Crystal, Symmetry, System, Method, Atomic volume [Å³/atom], experiment
Ga5ZnSe6, "P-3m1, trigonal", -, r²SCAN+D4, 24, -
Sr6N3H2I, "P-3m1, trigonal", -, DFT (r2SCAN), 22, -
In2TeS, "Fmmm, orthorhombic", +1.6% (001) biaxial strain, PET-MAD-S 1.6 (machine-learned potential), 31, -
rock-salt RbBr, Fm-3m, -, DFT (PBEsol), 40, volume 40.65 Å³/atom (diffraction)
GaBAs2, "P-4m2, tetragonal", -2.4% (001) biaxial strain, MACE-MPA-0 (machine-learned potential), 18, -
K4MgZnO4, Pban, -, DFT (r2SCAN), 17, -
alpha-Ta2C, -, pressurized to 6 GPa, DFT (PBEsol), 13, "Ta2C (P-3m1) at ambient pressure: volume 13.77 Å³/atom (293 K, diffraction)"
rock-salt AgCl, "Fm-3m, cubic", -, DFT (PBE), 22, volume 21.33 Å³/atom (diffraction)